Values from experiment

C10H7N3O (P-1, Z = 2, 120 K, diffraction) | measured | volume of the unit cell 426.4 Å³, or 10.15 Å³ per atom
Gd3AlN (Pm-3m, 5 atoms per cell, X-ray powder diffraction) | measured | volume of the unit cell 112.1 Å³, or 22.42 Å³ per atom
DyNi2Al3 (HoNi2.6Ga2.4 type, P6/mmm, 18 atoms per cell) | measured | volume of the unit cell 271.2 Å³, or 15.07 Å³ per atom
EuB6 (CaB6 type, Pm-3m, 7 atoms per cell, neutron powder diffraction) | measured | volume of the unit cell 73.56 Å³, or 10.51 Å³ per atom
Fe3Mo3N (Fd-3m, Z = 16, powder) | measured | volume of the unit cell 1362 Å³, or 12.16 Å³ per atom
K2Zr7Cl18 (R-3, hexagonal axes, Z = 3, diffraction) | measured | volume of the unit cell 2022 Å³, or 24.97 Å³ per atom
Pr2Re3Si5 (tetragonal U2Mn3Si5-type, P4/mnc, 40 atoms per cell, 300 K, powder XRD) | measured | volume of the unit cell 687.4 Å³, or 17.18 Å³ per atom
ZnTe (cubic, F-43m, Z = 4, 300 K) | measured | volume of the unit cell 227.4 Å³, or 28.42 Å³ per atom